DFT results

At the r2SCAN level, IrPt2Zn6 (space group C2/m) shows a K0 of 150 GPa.
According to r2SCAN, GdRh4Sr (space group F-43m) has a ρ of 9.94 g/cm3, a decomposition energy (negative if stable) of 9 meV per atom, a cohesive energy of the solid of 5.08 eV per atom and a Fermi-level density of states of 0.72 per eV per atom.
According to HSE06, germanium on the gallium site (GeGa) in GaPt2Sc2 (space group Immm) (1 in 6) has a DOS near EF (about ±0.4 eV) of 0.442 states/eV per atom.
At the PBEsol level, MgCd4Te5 (space group I-4m2) (-1% biaxial strain in the (001) plane) shows a volume per atom of 33.8 Å³/atom.
At the r2SCAN level, AsK2LiO4 (space group P212121) (temperature: 300) shows a lattice thermal conductivity along the c axis at room temperature (BTE, r2SCAN) of 0.65 W/m·K.
At the r2SCAN level, the (010) surface of Co5Al3 (space group Cmmm) shows a surface energy γ of 2.30 J/m^2.
According to r²SCAN+rVV10, P63/mmc Ti(0001) on R-3c Ga2O3(0001) (remark: this method failed a lab check: work of separation) has a work of separation (WoS) of 2.86 J/m^2.
According to r²SCAN+rVV10, TlCl2 (space group I41/a) has a maximum phonon frequency of 295 cm-1, a maximum ωLO(Γ) of 295 cm-1, an average phonon frequency of 115 cm-1, a first-moment Debye temperature of 220 K, a largest gap in the vibrational density of states (VDOS) of 119 cm-1 and a phonon zero-point energy EZP of 21.3 meV per atom.
At the r2SCAN level, Ca3MgNi8 (space group R3m) shows a g(EF) of 0.74 per eV per atom.
According to r²SCAN+rVV10, the (0001) surface of Na2Hf6Ga3N4 (space group P3m1) has a surface energy γ of 0.38 J/m^2.
According to DD-RSH-CAM, Ba on Au's site in CuAuGa2O4 (space group P-6m2) (remark: further charges may be stable) has a (0/1+) donor level above the valence band of 1.83 eV and a (0/1+) donor level below the conduction band of 0.05 eV.
According to r²SCAN with HSE06 band edges, an interstitial hydrogen atom (H(i)) in ordered Mg0.75Hg0.25O (space group Cmmm) (in equilibrium with the phases into which the crystal would decompose) (remark: further charges may be stable) has a formation energy at the VBM for charge state +1 of 0.36 eV.
At the r²SCAN+rVV10 level, BiCaEu2Na3Sb2 (space group Amm2) shows a magnetic moment of 0.00 μ_B/atom.
At the r²SCAN+rVV10 with HSE06 band edges level, the tetragonal HfSiS (001)/tetragonal ZnSnSb2 (110) contact (remark: this method failed a lab check: a barrier's change between two metals on one substrate) shows an electron injection barrier of 0.337 eV and a hole injection barrier of 0.0252 eV.
At the r2SCAN level, CrHf2Li2S6 (space group C2/m) shows an electron effective mass m* of 0.92 m_0.
At the r2SCAN level, a CPrRe2Si(110) slab (space group Cmcm) shows a WF of 3.16 eV.
At the Meep, on r²SCAN with the gap of HSE06 level, Ru5Sb2SiZr3 (space group P3m1) shows a 365 nm extinction ratio as a wire-grid polarizer of 54.0 dB and a TM transmittance of the wire-grid polarizer at 365 nm of 56 %.
According to r²SCAN+rVV10, Cu2C4N2H3SCl (space group P-1) has a K0 of 23 GPa.
At the r²SCAN+rVV10 level, CuN4O10 (space group P21/m) shows an elastic constant C11 of 38.6 GPa, an elastic constant C12 of 20.3 GPa, an elastic constant C13 of 12.3 GPa, an elastic constant C22 of 80.0 GPa, an elastic constant C23 of 16.7 GPa and an elastic constant C33 of 38.0 GPa.
According to r2SCAN, Ga2In3N8Sc3 (space group P2/m) (-2.4% biaxial strain in the (010) plane) has a total energy per atom referenced to zero strain of 18.00 meV per atom and a mean in-plane normal stress in the tension-positive convention of -10.90 GPa.
According to r²SCAN+rVV10, hexagonal YSF (10-10) grown on orthorhombic Sb2Se3 (101) has a work of separation (WoS) of 0.462 J/m^2, a shortest interfacial contact distance of 2.73 Å and an interfacial dipole shift of -0.0455 eV.
At the r²SCAN + spin-orbit coupling level, positive charge carriers (holes) in AlGeLi (space group F-43m) (remark: The undoped crystal's own electrons and holes change the coefficient by 10 μV/K or more up to 10¹⁸ per cm³ at 300 K, up to 10¹⁹ at 600 K and up to 10²⁰ at 900 K, and the second set's often at heavier doping and lower temperature too. Those values hang on the gap, and on giving electrons and holes the same relaxation time. r2SCAN usually makes a gap too narrow. HSE06 gives these bands a gap of 0.35 eV) shows a thermopower S with 1e+18 carriers/cm³ at 900 K of 26 uV/K, a thermopower S with 1e+19 carriers/cm³ at 900 K of 103 uV/K, a thermopower S with 1e+20 carriers/cm³ at 900 K of 217 uV/K and a thermopower S with 1e+21 carriers/cm³ at 900 K of 86 uV/K.
At the r²SCAN+rVV10 level, rhenium on the strontium site (ReSr) in cubic O3SrTi (1 in 8) (remark: doubtful: the cell's symmetry or starting geometry may have kept it from a lower structure) shows a net spin magnetization integrated over the cell of 5 μ_B and a largest atomic spin magnetic moment of 4.087 μ_B.
At the HSE06 + spin-orbit coupling level, positive charge carriers (holes) in AlCu4 (space group P213) shows a thermopower S with 1e+18 carriers/cm³ at 600 K of 3 uV/K, a thermopower S with 1e+19 carriers/cm³ at 600 K of 3 uV/K, a thermopower S with 1e+20 carriers/cm³ at 600 K of 3 uV/K and a thermopower S with 1e+21 carriers/cm³ at 600 K of 3 uV/K.
At the PET-OMAD-S (machine-learned potential) level, CdS3Te2Zn4 (space group R3m) (+0.75% biaxial strain in the (11-20) plane) shows a softest optical mode frequency at q = 0 (negative if unstable) of 25.43 cm-1.
According to r²SCAN with HSE06 band edges, an antimony-site vacancy (VSb) in PRhSb (space group P21/c) (remark: further charges may be stable) has an unpaired electron count at charge 0 of 1.
At the r2SCAN level, WSi (space group P4/nmm) (no spin) shows a ρ of 12.58 g/cm3, a cohesive energy of the solid of 6.55 eV per atom and a Fermi-level density of states of 0.192 per eV per atom.
At the r²SCAN+rVV10 level, amorphous Sn61Ga18In12Zn9 oxide (remark: a learned potential made the glass; this method failed its lab check; its conductivities tend to be low) shows a harmonic (Allen-Feldman) thermal conductivity at 100 K of 0.445 W/m·K, a harmonic (Allen-Feldman) thermal conductivity at 150 K of 0.595 W/m·K, a harmonic (Allen-Feldman) thermal conductivity at 200 K of 0.699 W/m·K, a harmonic (Allen-Feldman) thermal conductivity at 250 K of 0.772 W/m·K, a harmonic (Allen-Feldman) thermal conductivity at 400 K of 0.888 W/m·K and a harmonic (Allen-Feldman) thermal conductivity at 500 K of 0.923 W/m·K.
At the HSE06 level, AsCaO5V (space group P21) shows a calculated smallest valence-to-conduction band separation at the same k-point of 2.33 eV.
According to r2SCAN, a neutral selenium-site vacancy (VSe) in BO2SeY (space group Cmc21) (Se-rich) has a defect formation energy of 4.95 eV.
According to LDA, Sc5SbAs4 (space group Immm) has a calculated VBM–CBM gap of 0.00 eV.
According to r²SCAN+U+rVV10 shifted to the HSE06 gap, TiCl3 (space group C2/m) has a refractive index at 589 nm at 42° to the c axis of 1.91, a refractive index n along [010] at λ = 589 nm of 1.98 and a refractive index for 589 nm light polarised at an angle of 24° to the a-axis of 2.10. In the lab, TiCl3 (P63/mcm) shows a refractive index of 1.85 (at 700 nm, optical interference during film growth).